According to r²SCAN, holes trapped by the film itself in amorphous GeO2 (mean over sites) (remark: the same calculation in HSE06 failed its lab check; a learned potential made the glass) has a transition level above valence band (+2/+1) of -0.22 eV, a transition level above valence band (+1/0) of -0.19 eV and a transition level above valence band (+2/0) of -0.20 eV. At the PET-OMat-S (machine-learned potential) level, Rh5 Sb3 (Cmmm, #65) shows a bulk modulus of 156 GPa. At the r²SCAN level, NbRhGe (Pnma) shows a bulk modulus of 221 GPa. In the lab, Zr2SnC (P63/mmc) shows a Young's modulus of 178 GPa. At the revPBE level, zirconium tin carbide MAX phase (P6_3/mmc, #194) shows an isotropic shear modulus of 78.4 GPa, an isotropic Young's modulus of 194 GPa, an isotropic Poisson's ratio of 0.238, an elastic constant C11 of 220 GPa, an elastic constant C12 of 60.4 GPa and an elastic constant C13 of 83.2 GPa. According to HSE, a (010)-oriented In2 Mn1 Ni1 O6 surface (P2_1/c, #14) (d_slab = 8.0 Å) has a net magnetic moment of 0.5 μB per atom. At the r²SCAN level, scheelite-type silver pertechnetate shows an electronic permittivity of 5.11, an ionic permittivity of 3.88, a refractive index of 2.26, a birefringence of 0.047, a reflectance below the gap of 0.149 and an electronic polarisability of 11.2 Å³ per formula unit. According to r2SCAN+rVV10, amorphous hafnium lanthanum silicon oxynitride (La/(Hf+La+Si) = 0.39, Si/(Hf+La+Si) = 0.11, N/(N+O) = 0.13) (remark: a learned potential made the glass; this method failed its lab check; its conductivities tend to be low) has a Allen-Feldman thermal conductivity at 300 K of 0.706 W/(m K) and a thermal diffusivity at 300 K of 0.315 mm²/s. According to r²SCAN, La1 S4 Sc1 Y2 (P2/m, #10) has a formation energy of -2.2 eV per atom. At the HSE06 with spin–orbit coupling level, Al0.0625Ga0.9375As0.1875Sb0.8125/Al0.375Ga0.625As0.875Sb0.125 (substrate: InP(001)) shows an electron barrier from the first layer into the second of -0.162 eV, a hole barrier from the first layer into the second of 0.592 eV, a calculated first layer's gap of 0.694 eV and a calculated second layer's gap of 1.123 eV. At the r2SCAN+rVV10 level, BiAuCl6 (P-1) shows a nearest neighbours (Au–Cl) of 2.29 Å and a nearest neighbours (Bi–Cl) of 2.61 Å. In the lab, unstrained Pb2FeTaO6 (alloy, R3m) shows an ordered moment of 3.08 μB (for Fe, 10 K, neutron powder diffraction). According to mBEEF, lead iron tantalate (Pmm2, #25) (+1% uniaxial deformation along [001]) (remark: not the ground state) has a largest spin moment on one atom of 4.132 μB. According to r²SCAN, F2 Nd2 O1 Se1 (P6_3/m, #176) has an electron Frohlich coupling of 2.31, an electron polaron binding of 106 meV, an electron polaron mass of 1.1 m_e and a mean longitudinal polar phonon of 44 meV. According to GGA-PBEsol, Ir1 Si1 Y2 (Amm2, #38) has a Poisson's ratio (Hill average) of 0.353, a longitudinal speed of sound in a polycrystal of 4.339 km/s, a transverse speed of sound in a polycrystal of 2.069 km/s and an elastic Debye temperature of 250.0 K. At the r²SCAN level, Nb2 Si2 Ta1 (P4/mbm, #127) shows a mean interband ε2 from 800 to 2500 nm of 37. At the r²SCAN level, Rb3V5O14 (P31m) (at 300 K) shows a cubic forces at classical thermal displacements percent of harmonic of 15. According to r2SCAN+rVV10 and r2SCAN, AlSe (P-6m2) (remark: signs depend on the cell's orientation) has a piezoelectric stress coefficient (e22) of 0.10 C/m².